Simulation summary

At the DFT-HSE06 level, GaNi$_{2}$Ca (P6$_{3}$/mmc, No. 194) (at the lattice parameters of LaNi$_{2}$Ga) shows a density of states within about 0.2 eV of the Fermi energy of 0.519 states/eV per atom.
According to r2SCAN+rVV10, CuLaCaTeSe$_{2}$ (Cmcm, No. 63) has a conduction-band effective mass along a of 0.41 m0, an electron effective mass m$_{e}$* along the c direction of 1.1 m0 and a conduction-band effective mass along b of 1.9 m0.
According to DFT-HSE06, DyLiRb$_{2}$Cl$_{6}$ (P2$_{1}$/c, No. 14) (remark: 4f levels left out) has a calculated band gap of 6.55 eV.
At the r2SCAN+U level, MnP$_{4}$O$_{11}$ (P2$_{1}$/c, No. 14) shows a V/N of 13.7 Å³/atom. In experiments on it, the volume is 13.73 Å³/atom (diffraction).
At the r2SCAN+rVV10 with HSE06 band edges level, substitutional Sr on the Ag site in In$_{5}$AgSe$_{8}$ (P$\bar{4}$2m, No. 111) shows an E(+1/0) - E$_{VBM}$ of 1.17 eV and an E$_{CBM}$ - E(+1/0) of 0.02 eV.
At the r2SCAN+rVV10 level, BaNaSbS$_{3}$ (P2$_{1}$/c, No. 14) shows a principal component of the electric field gradient at the sodium site of -1.09 ×10²¹ V/m², a (V$_{xx}$ − V$_{yy}$)/V$_{zz}$ at the Na site of 0.58, a Na quadrupolar coupling magnitude of 2.73 MHz, a frequency of the uppermost Na NQR line of 1.44 MHz, a principal component of the electric field gradient at the barium site of -2.14 ×10²¹ V/m² and a (V$_{xx}$ − V$_{yy}$)/V$_{zz}$ at the Ba site of 0.07.
At the DFT-r2SCAN level, SmKHP$_{3}$O$_{10}$ (P$\bar{1}$, No. 2) (remark: without LO-TO splitting) shows an ω$_{max}$(Γ) of 2798 cm^-1.
According to r2SCAN+rVV10, Rb$_{6}$O$_{2}$Se (P31m, No. 157) has a lattice vibrational free energy at 50 K of 20 meV atom⁻¹, a lattice vibrational free energy at 100 K of 12 meV atom⁻¹, a lattice vibrational free energy at 200 K of -18 meV atom⁻¹, a lattice vibrational free energy at 298 K of -60 meV atom⁻¹, a lattice vibrational free energy at 600 K of -231 meV atom⁻¹ and a lattice vibrational free energy at 1000 K of -517 meV atom⁻¹.
According to DFT-r2SCAN, SnGa$_{4}$Pd$_{3}$Ba$_{2}$ (P$\bar{4}$m2, No. 115) has an intensity reflection coefficient at 450 nm of 49 %, an intensity reflection coefficient at 550 nm of 59 %, an intensity reflection coefficient at 633 nm of 65 % and an intensity reflection coefficient at 650 nm of 65 %.
According to r2SCAN+U+rVV10, CsV(C2O4)2·6H2O (C2/m) has a net spin moment of 0.06 μB/atom.
At the DFT-r2SCAN level, RhTa$_{2}$B$_{2}$ (P4/mbm, No. 127) shows an ω$_{p}$ of 3.38 eV, a square root of the mean-square Fermi velocity of 3.32 ×10⁵ m/s, a ρ$_{0λ}$ product of 15.3 ×10⁻¹⁶ Ω m², a ħω_p,min of 3.12 eV, a maximum plasma frequency of 3.86 eV and a resistivity scaling figure of merit ρλ for the best axis of 11.3 ×10⁻¹⁶ Ω m².
According to DFT-r2SCAN, orthorhombic Zr$_{2}$WO$_{12}$P$_{2}$ has an E above hull of 5 meV atom⁻¹, a cohesive energy of 6.44 eV atom⁻¹, a ρ$_{calc}$ of 3.83 g/cm³ and a ΔH$_{f}$ (incl. SOC) of -2.899 eV atom⁻¹.
According to DFT-r2SCAN, Li3AlSiO5 (Pna21) (at 600 K) has a heat-carrier mean free path (median) of 29 nm, a median v$_{g}$ (heat carriers) of 4.4 km/s and a median τ of heat-carrying phonons of 6.0 ps.
According to r2SCAN+rVV10, the cubic TaN(100)/cubic VN(100) interface has a work of separation per unit area of 2.20 J m⁻², a shortest interfacial contact distance of 2.10 angstrom and a Φ(TaN) − Φ(VN) of -0.80 eV.
According to DFT-r2SCAN, CoLa$_{2}$ (I4/mcm, No. 140) has a largest atomic magnetic moment of 1.44 Bohr magnetons, a magnetization of 0.00 T, an absolute value of the spin polarization at E$_{F}$ of 0.00 % and an energy advantage of parallel spin alignment over the best alternative arrangement of -90 meV per magnetic atom.
At the DFT-r2SCAN level, HoMn6Sn6 (P6/mmm) shows a D(E$_{F}$) of 0.52 per eV per atom.
According to DFT-r2SCAN, Al$_{4}$CaO$_{7}$ (Pmn2$_{1}$, No. 31) has a conduction-band density-of-states effective mass of 0.46 m0, a conduction-band effective DOS at room temperature of 7.8e+18 per cm³, a gap to the next-higher conduction band of 0.94 eV, a m$_{h}$ of 5.7 m0, a valence band DOS mass of 7.3 m0 and a hole effective density of states (Nv) at room temperature of 5e+20 per cm³.
According to DFT-r2SCAN, W$_{2}$MoN$_{6}$ (C222, No. 21) has a V/N of 20.7 Å³/atom.
According to DFT-r2SCAN, Zn$_{5}$Pd$_{4}$Nb (P4/mmm, No. 123) has a ρλ along the worst axis of 14.6 ×10⁻¹⁶ Ω m².
According to DFT-r2SCAN, the 2p core orbital of manganese in MnFe$_{2}$Si (Fm$\bar{3}$m, No. 225) (reference: ferromagnetic MnP, in space group 62) has a XPS binding energy referenced to E$_{F}$ of 638.49 eV, a core-level shift of -0.21 eV, a core-level binding energy shift due to initial-state effects of -0.59 eV and a core-hole screening contribution to the binding energy shift of 0.38 eV.
At the r2SCAN+rVV10 level, glassy Ge$_{10}$Sb$_{29}$Se$_{61}$ (remark: a learned potential made the glass) shows a ⟨Z*⟩ of Ge of 2.56 e, a ⟨Z*⟩ of Sb of 3.03 e and a ⟨Z*⟩ of Se of -1.89 e.
At the r2SCAN+SOC level, Al$_{2}$PtMo$_{4}$Nb (Pm, No. 6) shows a calculated band gap of 0.00 eV.
According to r2SCAN+rVV10 with HSE06 band edges, cubic SrS(100) on cubic GaSb(100) has a hole barrier from SrS into GaSb of -2.58 eV and an electron barrier from GaSb into SrS of 0.22 eV.
According to r2SCAN shifted to the HSE06 gap, RuGa$_{2}$BiO$_{8}$ (Cmmm, No. 65) has a calculated absorption onset relative to the band gap of 0.00 eV, an E$_{onset}$ (direct absorption, α = 10/μm) of 1.48 eV, a linear absorption coefficient (direct transitions, 589 nm) of 2.5 per μm and a photovoltaic efficiency limit of a 0.5 μm film from direct optical transitions of 32.2 %.